DFT results

- CdAs2 (space group #98), chromium-on-cadmium substitution (Cr_Cd), 1 in every 16 substituted: r²SCAN a-axis length 8.037 Å, unit cell dimension c 4.695 Å, average distance from the dopant site to its 4 nearest neighbors 2.622 Å, atomic volume change ΔΩ/Ω0 -0.620 %
- Ca2Zn3Ga4Al (space group #115), cadmium-on-aluminum substitution (Cd_Al), 1 in every 4 substituted: r²SCAN a-axis length 4.132 Å, average distance from the dopant site to its 8 nearest neighbors 2.802 Å, atomic volume change ΔΩ/Ω0 1.068 %
- ordered Sn0.0625Ge0.75Si0.1875 (space group #156), arsenic-on-silicon substitution (As_Si) (site 2 of 3), 1 in every 9 substituted: r²SCAN a-axis length 4.023 Å, unit cell dimension c 26.32 Å, average distance from the dopant site to its 4 nearest neighbors 2.531 Å, atomic volume change ΔΩ/Ω0 0.540 %
- Ni7AgIn4 (space group #44), pressurized to 7.5 GPa: r²SCAN a-axis length 4.270 Å, lattice constant b 10.38 Å, unit cell dimension c 7.412 Å, density 9.883 g/cm^3, average nearest-neighbor distance 2.477 Å, shortest bond length from Ni to its first coordination sphere 2.379 Å
- LaRh (space group #63): PBE+D3 a-axis length 3.942 Å, lattice constant b 11.141 Å, unit cell dimension c 4.159 Å
- Pt3Cu2 (space group #166): r²SCAN a-axis length 2.721 Å, unit cell dimension c 32.67 Å, density 16.94 g/cm^3, average nearest-neighbor distance 2.630 Å
- ordered Si0.5Sn0.5 (space group #187), pressurized to 1 GPa: HSE a-axis length 4.205 Å, unit cell dimension c 6.944 Å, density 4.584 g/cm^3, average nearest-neighbor distance 2.471 Å, shortest bond length from Si to its first coordination sphere 2.358 Å, largest Si–ligand distance in the first coordination shell 2.584 Å
- 2H-MoSe2 (space group P63/mmc): BEEF-vdW a-axis length 3.334 Å, unit cell dimension c 14.021 Å; vs observed: a = 3.287, c = 12.929 Å (drysdallite)
- ThSi (space group Pnma): rev-vdW-DF2 a-axis length 7.947 Å, lattice constant b 4.124 Å, unit cell dimension c 5.882 Å; vs observed: a = 7.88, b = 4.15, c = 5.89 Å (diffraction, on the paper's own axes)
- K2CaCdSb2 (space group P-4m2): HSE a-axis length 4.999 Å, unit cell dimension c 8.412 Å, density 3.745 g/cm^3, average nearest-neighbor distance 3.262 Å, shortest bond length from K to its first coordination sphere 3.658 Å, largest K–ligand distance in the first coordination shell 3.892 Å
- Hf2NbC3 (space group #164): r²SCAN a-axis length 3.240 Å, unit cell dimension c 7.941 Å
- Mn3Au5 (space group Cmmm), at 6 GPa: r²SCAN a-axis length 7.140 Å, unit cell dimension c 4.267 Å, density 14.76 g/cm^3, average nearest-neighbor distance 2.725 Å, mean Mn-site bond distance (CN = 12) 2.859 Å
- orthorhombic CaBr2: BEEF-vdW a-axis length 6.728 Å, lattice constant b 7.056 Å, unit cell dimension c 4.411 Å; vs observed: a = 6.584, b = 6.871, c = 4.342 Å (diffraction, on the paper's own axes)
- Y3AsTe2 (space group #164), (0001)-plane biaxial strain: +1.5%: r²SCAN a-axis length 4.310 Å, unit cell dimension c 10.50 Å, density 5.868 g/cm^3, average nearest-neighbor distance 2.989 Å, shortest bond length from As to its first coordination sphere 2.895 Å, largest As–ligand distance in the first coordination shell 2.895 Å
- AgZn2AlS4 (space group I-42m), Sn substituting for Al, 1 in 4: r²SCAN a-axis length 5.549 Å, unit cell dimension c 10.88 Å, average distance from the dopant site to its 4 nearest neighbors 2.555 Å, atomic volume change ΔΩ/Ω0 2.775 %
- hexagonal YSi2, arsenic-on-silicon substitution (As_Si), dopant: As, 12.5%: r²SCAN a-axis length 4.064 Å, unit cell dimension c 3.965 Å, average distance from the dopant site to its 3 nearest neighbors 2.513 Å, atomic volume change ΔΩ/Ω0 2.687 %
- FrTl2Cl3 (space group #139): r²SCAN a-axis length 4.771 Å, unit cell dimension c 19.94 Å, density 5.403 g/cm^3, average nearest-neighbor distance 3.152 Å, average distance d_avg from Tl to the 6 nearest atoms 3.322 Å
- NbWSSe3 (space group #156), pressurized to 4 GPa: r2SCAN+D3(BJ) a-axis length 3.296 Å, unit cell dimension c 12.26 Å, density 7.855 g/cm^3, average nearest-neighbor distance 2.505 Å, shortest bond length from S to its first coordination sphere 2.417 Å, largest S–ligand distance in the first coordination shell 2.417 Å
- stannite-type Cu2ZnSnSe4: GGA-PBE a-axis length 5.761 Å, unit cell dimension c 11.532 Å; vs observed: a = 5.692 Å (polycrystal, powder X-ray diffraction)
- Pb2H3Br (space group #164): r²SCAN a-axis length 4.152 Å, unit cell dimension c 7.208 Å, density 7.673 g/cm^3, average nearest-neighbor distance 2.434 Å
- MgCd2Zn3Te6 (space group #8): r²SCAN a-axis length 14.91 Å, lattice constant b 4.461 Å, unit cell dimension c 12.63 Å, density 5.307 g/cm^3, average nearest-neighbor distance 2.694 Å, conventional unit cell angle β 115.6 °
- Cr3Au5 (space group #65), (001)-plane biaxial strain: -3%: GGA-PBEsol (remark: not the ground state) a-axis length 7.003 Å, lattice constant b 8.191 Å, unit cell dimension c 4.441 Å, density 14.87 g/cm^3, average nearest-neighbor distance 2.694 Å, shortest bond length from Cr to its first coordination sphere 2.682 Å
- NbMo3 (space group #123): r²SCAN a-axis length 4.505 Å, unit cell dimension c 3.187 Å, density 9.773 g/cm^3, average nearest-neighbor distance 2.759 Å, average distance d_avg from Nb to the 8 nearest atoms 2.759 Å
- CsGdCdSe3 (space group #63): GGA-PBEsol a-axis length 4.254 Å, lattice constant b 15.827 Å, unit cell dimension c 11.039 Å; vs observed: a = 4.278, b = 15.832, c = 11.155 Å (153 K, diffraction, on the paper's own axes)
- YSeF (space group P63/mmc), Te substituting for Se, 1 in 18: r²SCAN a-axis length 3.985 Å, unit cell dimension c 8.057 Å, average distance from the dopant site to its 12 nearest neighbors 3.113 Å, atomic volume change ΔΩ/Ω0 0.946 %
- CF4 (space group #36), pressurized to 1 GPa: HSE06+D3 a-axis length 7.215 Å, lattice constant b 7.612 Å, unit cell dimension c 4.501 Å, density 2.365 g/cm^3, average nearest-neighbor distance 1.324 Å, shortest bond length from C to its first coordination sphere 1.322 Å
- ordered Ba0.25Ca0.75Te (space group #123), pressurized to 2 GPa: HSE a-axis length 4.591 Å, unit cell dimension c 12.86 Å, density 4.703 g/cm^3, average nearest-neighbor distance 3.144 Å, mean Te-site bond distance (CN = 6) 3.236 Å
- BaSr2RuSb2O6 (space group P3m1), +3% biaxial strain in the (0001) plane: r²SCAN a-axis length 5.880 Å, unit cell dimension c 6.692 Å, density 6.242 g/cm^3, average nearest-neighbor distance 2.219 Å, shortest bond length from Sb to its first coordination sphere 2.037 Å, largest Sb–ligand distance in the first coordination shell 2.061 Å
- Ru2Si3 (space group #60): LAK a-axis length 11.135 Å, lattice constant b 8.982 Å, unit cell dimension c 5.563 Å; vs observed: a = 10.991, b = 8.905, c = 5.495 Å (diffraction, on the paper's own axes)
- La2Pd3PtAgGa3 (space group Cm): GGA-PBEsol a-axis length 8.175 Å, lattice constant b 8.236 Å, unit cell dimension c 12.14 Å, density 9.575 g/cm^3, average nearest-neighbor distance 2.657 Å, conventional unit cell angle β 109.7 °
- SrTaO3 (space group #140): r²SCAN a-axis length 5.698 Å, unit cell dimension c 8.091 Å, density 8.005 g/cm^3, average nearest-neighbor distance 2.166 Å, shortest bond length from O to its first coordination sphere 2.021 Å, largest O–ligand distance in the first coordination shell 2.023 Å
- ZrGaAl2 (space group #139): GGA-PBEsol a-axis length 3.894 Å, unit cell dimension c 9.081 Å, density 5.184 g/cm^3, average nearest-neighbor distance 2.753 Å